- CsCl-type potassium bromide: r2SCAN+rVV10 shear elastic modulus 11.9 GPa, tensile modulus 30.1 GPa, Poisson ratio 0.26, ρ 3.25 g/cm3, B 21.1 GPa, elastic anisotropy index Aᵁ 1.2 [measured: bulk modulus = 17 GPa (CsCl structure, high-pressure phase, equation-of-state fit extrapolated to zero pressure, high-pressure X-ray diffraction); KBr (Fm-3m): Poisson's ratio = 0.282 (isotropic average of measured elastic constants); KBr (NaCl structure, Fm-3m): shear modulus = 7.86 GPa (polycrystal, 298 K, Voigt-Reuss-Hill average of single-crystal constants, from single-crystal elastic constants); KBr (NaCl type, Fm-3m): density = 2.75 g/cm³ (293 K, X-ray); KBr (cubic, Fm-3m): Young's modulus = 26.9 GPa (single crystal)]